First-principles data

La3Co4Si4 in Immm by r2SCAN -> net magnetic moment μ 0.00 μB per atom
La4Mn3O12 in P21/c by r2SCAN -> ρ 6.67 g/cm³, energy relative to competing phases -25 meV/atom, cohesive energy (E_coh) 6.15 eV atom⁻¹
BaSr₂CrO₅ in I4/mcm, tetragonal by r2SCAN+U -> net magnetic moment μ 0.00 μB per atom
Heusler ScPd₂Al by r2SCAN -> Sc 3d contribution to N(E_F) in states per eV per Sc atom 0.61, Pd 4d contribution to N(E_F) in states per eV per Pd atom 0.23, Al 3p contribution to N(E_F) in states per eV per Al atom 0.51
Mn3SnC in Pm-3m by r2SCAN -> optical absorption per unit volume of a small spherical particle in water between 400 and 700 nm 15 μm²/μm³, optical absorption per unit volume of a small spherical particle in water between 700 and 1350 nm 5.4 μm²/μm³
NiZr₂S₄ in Cm, monoclinic by r2SCAN (remark: without LO-TO splitting) -> highest phonon wavenumber at q = 0 (without LO–TO splitting) 374 cm-1
arsenic(II) sulfide in Pbcn, orthorhombic by r2SCAN+rVV10 -> computed electronic band gap 0.75 eV [experimental value: AsS (realgar, P21/c): band gap = 2.5 eV]
Cs2Cu2CdBr6 in C2/m by r2SCAN+rVV10 -> average Bader volume of Cs 39.0 Å3, average Bader volume of Cu 15.4 Å3, average Bader volume of Cd 17.1 Å3, average Bader volume of Br 36.3 Å3
In₃Ga₃Sn in R3̄, rhombohedral, 119Sn Mössbauer spectroscopy by r2SCAN -> isomer shift at Sn nuclei (CaSnO₃ or SnO₂ standard) 2.54 mm/s, quadrupole splitting (QS) at the Sn site 0.06 mm/s
CsTeSe3 in P21/c, Sb on Se's site, site 4e at 0.45 0.2 0.58 by r2SCAN+rVV10 with HSE06 band edges -> unpaired electron count at charge +1 0.00, unpaired electron count at charge 0 1, unpaired electron count at charge -1 0.00
AgBiGeTe3 in Imm2 by HSE06 -> computed electronic band gap 0.00 eV
ZnGaAl₂ in P4/mmm, tetragonal by r2SCAN -> electron occupation of the 3d subshell per zinc atom 9.9, normalized first moment of the occupied Zn 3d projected density of states about E_F -8.07 eV, electron occupation of the 4s subshell per gallium atom 1.2, normalized first moment of the occupied Ga 4s projected density of states about E_F -5.62 eV, electron occupation of the 4p subshell per gallium atom 2.0, normalized first moment of the occupied Ga 4p projected density of states about E_F -4.68 eV
ordered Cs₂Rb₀.₅K₀.₅P in P6̄2m, hexagonal by r2SCAN -> computed direct gap E_g,dir 0.544 eV
β-gallia in C2/m, monoclinic, (100) facet by band alignment in G0W0 (on r2SCAN's bands) -> surface IP (G0W0) 8.75 eV, surface EA (G0W0) 3.82 eV [experimental value: surface electron affinity = 4 eV (single crystal, (100) face, photoemission spectroscopy)]
K₂ThI₂Br₄ in I4/mmm, tetragonal by r2SCAN+rVV10 -> in-plane (ab) electron effective mass 7.5 m_e, electron effective mass along the c axis 7.0 m_e
La₃Mg₃Ga₈ in Immm, orthorhombic by r2SCAN -> computed electronic band gap 0.00 eV
Sr₃PaO₆ in R3̄, rhombohedral by r2SCAN -> principal component of the electric field gradient at the strontium site -4.16 ×10²¹ V/m², electric field gradient asymmetry η at the strontium nucleus 0.02, absolute value of the nuclear quadrupole coupling constant of strontium 30.7 MHz, highest Sr NQR frequency 5.12 MHz
Cs2RbAsF6 in Fm-3m, (110) surface, 6.6 Å film by r2SCAN-L -> conduction band minimum below the vacuum level 0.75 eV
TlInCr₂O₈·2H₂O in C2/m, monoclinic by r2SCAN -> principal component of the electric field gradient at the thallium site -11.3 ×10²¹ V/m², electric field gradient asymmetry η at the thallium nucleus 0.06, principal component of the electric field gradient at the indium site 4.35 ×10²¹ V/m², electric field gradient asymmetry η at the indium nucleus 0.73, absolute value of the nuclear quadrupole coupling constant of indium 81.2 MHz, highest In NQR frequency 12.9 MHz
stannite-type copper cadmium tin selenide by OFR2 -> formation energy -0.39 eV atom⁻¹
CaMg6In4 in P-6m2 by r2SCAN -> optical absorption per unit volume of a small spherical particle in water between 400 and 700 nm 9.6 μm²/μm³, optical absorption per unit volume of a small spherical particle in water between 700 and 1350 nm 4.1 μm²/μm³
HfCo5 in P6/mmm by r2SCAN -> bare conduction-electron plasma energy E_p 4.31 eV, lowest unscreened intraband plasma energy over electric-field directions 4.04 eV, energy of the lowest plasmon mode 15.09 eV, −ε_1/ε_2 at 633 nm 0.13, fraction of incident sunlight absorbed by an opaque specimen 35 %, T_lum (film thickness 10 nm) 18 %
Na contact on ZnO(0001̄) by r2SCAN with HSE06 band edges (remark: this method failed its lab check) -> n-type Schottky barrier height 0.16 eV, p-type Schottky barrier height 2.34 eV
HfNb₃C₄ in Cmmm, orthorhombic by r2SCAN -> formation energy -0.76 eV atom⁻¹